Calculated properties

Task: estimate the r2SCAN meta-GGA result for HfK2F6 [No. 15] (at a temperature of 300 K).
Answer: phonon frequency below which 50% of the heat is carried for a grain size of 100 nm 56 cm-1 and phonon frequency below which 90% of the heat is carried for a grain size of 100 nm 345 cm-1

Task: estimate the r2SCAN meta-GGA result for a neutral sulfur vacancy defect (v_S) in Tm2O2S [No. 164] (S-rich regime).
Answer: ΔE_f 5.15 eV

Task: estimate the r2SCAN+rVV10 result for La3GaBr3 [Pm-3m].
Answer: plasma energy 2.47 eV, v_F,rms 5.68 ×10⁵ m/s and ρ_0 × λ 46.0 ×10⁻¹⁶ Ω m²

Task: estimate the r2SCAN+rVV10 result for TlIBr [No. 139].
Answer: shear modulus G 5.1 GPa, E 13.8 GPa, Poisson coefficient 0.35, density 5.96 g/cm3, bulk modulus of elasticity 14.9 GPa and universal anisotropy index A^U 18

Task: estimate the r2SCAN meta-GGA result for Pd2MgTb2 [No. 127].
Answer: interband part of Im ε(ω) at a photon energy of 3 eV 12 and interband part of Im ε(ω) at a photon energy of 5 eV 5.2

Task: estimate the r2SCAN + SOC result for holes in Ti2O(PO4)2 [P-1] (remark: The holes are so heavy that they may hop rather than move in bands, which the calculation assumes).
Answer: Seebeck coefficient S at T = 600 K and doping concentration 1e+18 cm⁻³ 758 uV/K, Seebeck coefficient S at T = 600 K and doping concentration 1e+19 cm⁻³ 560 uV/K, Seebeck coefficient S at T = 600 K and doping concentration 1e+20 cm⁻³ 361 uV/K and Seebeck coefficient S at T = 600 K and doping concentration 1e+21 cm⁻³ 160 uV/K

Task: estimate the r2SCAN and r2SCAN+rVV10 result for ordered W0.5Mo0.5Se2 [No. 187] (remark: signs depend on the cell's orientation).
Answer: ionic contribution to the Pockels coefficient r22 0.10 pm/V

Q: What does r2SCAN meta-GGA give for ordered LiTiNiGa0.5Al0.5 [No. 115]?
A: The calculated smallest direct gap is 1.18 eV.

Q: What does r2SCAN+rVV10 give for a-SiO2-P2O5-K2O (molar ratio 81:11.9:7.1) (remark: a learned potential made the glass)?
A: The mean Born charge of K is 1.20 e, the mean Born charge of O is -1.56 e, the mean Born charge of P is 3.32 e and the mean Born charge of Si is 3.21 e.

Q: What does r2SCAN+rVV10 give for AgLiI2 [No. 156]?
A: The E_b (hydrogenic donor) is 134.5 meV, the a_B* of a hydrogen-like donor is 10.0 Å and the ε_static (point-charge screening) is 5.5.

Measurements on Na2SiO3 (Cmc21) find a volume of 12.58 Å³/atom (diffraction).
Task: estimate the HSEsol result for Na2SiO3 [No. 36].
Answer: atomic volume 12.6 Å³ per atom

Task: estimate the r2SCAN meta-GGA result for IrZn2CaO6 [No. 15].
Answer: energy above the hull (EAH) 56 meV/atom, E_coh per atom 4.51 eV/atom, density 6.23 g/cm3 and heat of formation with spin-orbit effects included -1.595 eV/atom

Task: estimate the HSE06+D3(BJ) result for O [No. 136].
Answer: atomic volume 21.0 Å³ per atom

Task: estimate the r2SCAN meta-GGA result for YNiCuZn [R3m].
Answer: atomic volume 16.9 Å³ per atom

Task: estimate the HSE06 hybrid DFT result for Ca2ZnF6 [P-31m].
Answer: calculated smallest direct gap 8.39 eV

Q: What does r2SCAN meta-GGA give for Sc2ZrGa [Pmma]?
A: The atomic volume is 21.3 Å³ per atom.

Q: What does r2SCAN meta-GGA give for Al9Y2Sr [No. 166]?
A: The mean net atomic charge of Sr from Bader analysis is 1.25 e, the mean net atomic charge of Y from Bader analysis is 1.40 e and the mean net atomic charge of Al from Bader analysis is -0.45 e.

Q: What does r2SCAN+rVV10 shifted to the HSE06 gap give for CsCuSe4 [P212121]?
A: The refractive index n_a at 589 nm is 4.26, the index of refraction for b-polarized light (589 nm) is 3.29 and the n_c(589 nm) is 2.60.

Q: What does r2SCAN meta-GGA give for Al4Rh5V [No. 123]?
A: The atomic volume is 13.3 Å³ per atom.

Q: What does r2SCAN with HSE06 band edges give for a calcium antisite on the strontium site (Ca_Sr) in CaSr2BN3 [No. 123] (defect formation energy minimized over growth conditions)?
A: The midgap formation energy is 0.00 eV.

Task: estimate the r2SCAN meta-GGA result for HgAgS [No. 12].
Answer: heat of formation -0.16 eV/atom

Q: What does r2SCAN meta-GGA give for Zn3AuCo2 [No. 65]?
A: The magnetic moment on the cobalt atom is 1.64 μ_B.

Task: estimate the r2SCAN meta-GGA result for Pd5Si [No. 12].
Answer: mean net atomic charge of Pd from Bader analysis -0.20 e and mean net atomic charge of Si from Bader analysis 1.01 e

Q: What does r2SCAN+rVV10 give for La2PTe [No. 160]?
A: The number of electrons in occupied 5d states per La atom is 2.0, the number of electrons in occupied 4f states per La atom is 0.2, the La 4f-band center vs. E_F (occupied states) is -2.34 eV, the number of electrons in occupied 3p states per P atom is 3.7, the P 3p-band center vs. E_F (occupied states) is -2.55 eV and the number of electrons in occupied 5s states per Te atom is 1.6.

Q: What does r2SCAN+U give for PdCoBa2O6 [No. 12] (remark: has imaginary modes; without LO-TO splitting)?
A: The highest optical phonon frequency at Γ is 665 cm-1.

Task: estimate the r2SCAN with HSE06 band edges result for Se vacancy in Ca3SeS2 [P-3m1] (in the growth that favours it most) (remark: further charges may be stable).
Answer: formation energy E_f of the defect with charge +2 for a Fermi level at the top of the valence band -3.75 eV, formation energy E_f of the defect with charge +1 for a Fermi level at the top of the valence band -2.23 eV and formation energy E_f of the defect with charge 0 for a Fermi level at the top of the valence band 0.35 eV

Task: estimate the r2SCAN meta-GGA result for Nb2Ni2Pt [P4/mbm].
Answer: average interband ε₂ between 800 and 2500 nm 33

Q: What does r2SCAN meta-GGA give for Mg7Y4Si6 [No. 12]?
A: The density of states at the Fermi energy is 0.39 per eV per atom.

Q: What does r2SCAN+rVV10 with HSE06 band edges give for interstitial S in beta-GeS2 [P21/c] (in the growth that favours it most)?
A: The formation energy E_f of the defect with charge +2 for a Fermi level at the top of the valence band is -0.39 eV, the formation energy E_f of the defect with charge +1 for a Fermi level at the top of the valence band is 0.06 eV, the formation energy E_f of the defect with charge 0 for a Fermi level at the top of the valence band is 0.63 eV, the formation energy E_f of the defect with charge -1 for a Fermi level at the top of the valence band is 4.14 eV and the formation energy E_f of the defect with charge -2 for a Fermi level at the top of the valence band is 7.22 eV.

Task: estimate the r2SCAN meta-GGA result for the yttrium–lanthanum complex (Y_Al–La_Al) in corundum (Al2O3).
Answer: E_rel (lowest found at r = 3.85 Å, q = 0, zero at the nearest pair) 0.73 eV

Task: estimate the r2SCAN meta-GGA result for RhTi2C [No. 166].
Answer: mean net atomic charge of Ti from Bader analysis 1.56 e, mean net atomic charge of Rh from Bader analysis -1.17 e and mean net atomic charge of C from Bader analysis -1.95 e

Q: What does r2SCAN+U give for SrMgVP2O8 [No. 2] (at a temperature of 300 K)?
A: The a-axis phonon thermal conductivity κ_ph is 3.0 W/m-K, the LTC along the b-axis is 2.2 W/m-K and the κ_L along c is 2.4 W/m-K.